Calculated properties

SCAN+rVV10 gives α-bismuth ferrite an average volume per atom of 12.2 Å3/atom. In the lab, BiFeO3 (R3c) shows a volume of 12.46 Å³/atom (298 K, diffraction). r²SCAN predicts that monoclinic Sc4BBr3Cl2 (C2/m, no. 12) has a DOS at the Fermi level of 0.42 per eV per atom.